What is the first ionisation energy of molybdenum? It is 7.09 eV.

Tables give the first ionisation energy of rhodium as 7.46 eV.

The first ionisation energy of the zirconium atom is 6.63 eV.

In the gas phase, magnesium has a first ionisation energy of 7.65 eV as a free atom.

The element hafnium has a first ionisation energy of 6.83 eV.

Tables give the first ionisation energy of oxygen as 13.62 eV.

For argon, the first ionisation energy is 15.76 eV.

The element Bk has a first ionisation energy of 6.20 eV.

The first ionisation energy of Es is 6.37 eV.

The measured first ionisation energy of chromium is 6.77 eV.